Calculated properties

Compound & Space group & System & Method & Remark & Result & experimental value \\
\hline
Mn2InCr3Se8 & R-3m, no. 166 & for T = 600 K & r²SCAN & - & median mean free path of heat-carrying phonons 49 nm; median group velocity vg of the heat carriers 2.2 km/s; median phonon lifetime (heat-carrying modes) 19 ps & - \\
Ag2Al2TeS3 & C2, no. 5 & S_Al & r²SCAN with HSE06 band edges & - & (0/−) charge transition level above the VBM 1.04 eV; (0/−) charge transition level below the CBM 1.55 eV; (−/3−) charge transition level above the VBM 2.12 eV; (−/3−) charge transition level below the CBM 0.47 eV & - \\
Sr3Sn2Bi4 & C2/c & - & r²SCAN+rVV10 & - & formation energy from the elements -0.62 eV atom⁻¹ & - \\
MgAlInGeO6 & R3 & - & MACE-MPA-0 (machine-learned potential) & - & incompressibility 168 GPa & - \\
Nb2WSeS5 & Cm, no. 8 & - & r²SCAN+rVV10 & - & second-order elastic constant C44 11.4 GPa; second-order elastic constant C55 12.8 GPa; second-order elastic constant C66 71.7 GPa; second-order elastic constant C15 -3.3 GPa; second-order elastic constant C25 3.3 GPa; second-order elastic constant C35 -0.6 GPa & - \\
Ca5O4(OH)2 & P-3m1, no. 164 & - & r²SCAN+rVV10 & - & E_hull 18 meV per atom; crystal binding energy relative to isolated atoms 5.32 eV atom⁻¹; density 3.04 g/cc & - \\
Li2PdSi & R-3m, no. 166 & - & r²SCAN & - & density 4.66 g/cc; energy above the convex hull of competing phases 38 meV per atom; crystal binding energy relative to isolated atoms 3.49 eV atom⁻¹; DOS at EF 0.28 per eV per atom & - \\
hafnium titanate & P1, no. 1 & - & r²SCAN & - & second-order elastic constant C24 -9.2 GPa; second-order elastic constant C25 -33.5 GPa; second-order elastic constant C26 3.0 GPa; second-order elastic constant C34 -5.0 GPa; second-order elastic constant C35 -8.8 GPa; second-order elastic constant C36 1.0 GPa & - \\
AlGaAs (Al fraction 0.625)/AlGaAs (Al fraction 0.25) interface, coherently strained to (001)-oriented AlAs & - & - & HSE06 + spin-orbit coupling & - & conduction band offset of Al0.25Ga0.75As with respect to Al0.625Ga0.375As -0.141 eV; valence band offset of Al0.625Ga0.375As with respect to Al0.25Ga0.75As -0.223 eV; theoretical band gap of Al0.625Ga0.375As 1.96 eV; theoretical band gap of Al0.25Ga0.75As 1.60 eV & - \\
ScIrGa5 & P4/mmm, no. 123 & - & r²SCAN & - & average atomic basin volume of scandium from Bader analysis 11.3 Å³; average atomic basin volume of iridium from Bader analysis 22.3 Å³; average atomic basin volume of gallium from Bader analysis 17.1 Å³ & - \\
iron arsenic sulfide & P21/c, no. 14 & - & r²SCAN+rVV10 & - & atomic volume 14.1 Å³ per atom & volume = 14.62 Å³/atom (diffraction) \\
Li2NiPbO4 & P2/m, no. 10 & - & HSE & - & maximum atom-resolved spin moment 1.736 μB & - \\
Y2Fe3RuGe4 & C222, no. 21 & - & MACE-MPA-0 (machine-learned potential) & - & lowest optical phonon frequency at Γ (imaginary shown as negative) 38.93 cm^-1 & - \\
BaMnH2Cl8 & C2/m, no. 12 & - & HSE & - & size of the largest magnetic moment inside any manganese atomic sphere 3.14 μB & - \\
CoNiSb & P4/nmm, no. 129 & - & r²SCAN & With all its spins parallel, the crystal lies 22 meV per spin above this order in r2SCAN, which is far less than in the model. So its spins don't follow the model, and none of these values can be relied on & average spin moment ms per Co site including the moments it induces 1.96 μB & - \\
In2(CN2)3 & R-3c, no. 167 & Sn_In & r²SCAN with HSE06 band edges & - & number of unpaired electrons in the +1 charge state 0.00; number of unpaired electrons in the 0 charge state 1; number of unpaired electrons in the -1 charge state 0.00 & - \\
LuMgFeO4 & R3m, no. 160 & gap: HSE06, wavelength: 193, thickness: 500 & an independent-particle absorption spectrum (r²SCAN+U, shifted to HSE06's gap) & - & theoretical blueshift of the optical absorption onset from the electronic band gap 0.00 eV; 193 nm refractive index 2.05; birefringence value (Δn) at λ = 193 nm 0.507 & - \\
Sc5AlSb2 & I4/mcm & - & r²SCAN & - & net spin moment 0.48 Bohr magnetons per atom & - \\
Sc2TaFe & P4mm & - & r²SCAN & - & average spin moment ms per Fe site including the moments it induces 1.47 μB & - \\
MnPd7 & I4/mmm & - & GGA-PBEsol & - & atomic volume 14.4 Å³ per atom & - \\
Hf2Rh5Ge & Pbam & - & r²SCAN & - & interband ε2 averaged over 800–2500 nm 26 & - \\
C11H16BrClNOPt & P-1, no. 2 & - & r²SCAN+rVV10 & - & chlorine 3p occupation number per atom 5.6; occupied Cl 3p band center relative to the valence band maximum -1.84 eV & - \\
4H-tin disulfide & - & Sn_S, at (0, 0, 0.12), Wyckoff 2a & HSE & further charges may be stable & (4+/2+) charge transition level above the VBM 1.51 eV; (4+/2+) charge transition level below the CBM 0.64 eV; (2+/0) charge transition level above the VBM 1.85 eV; (2+/0) charge transition level below the CBM 0.30 eV & - \\
CsNaSn2Br6 & R3, no. 146 & - & HSE & - & theoretical E_gap 2.32 eV & - \\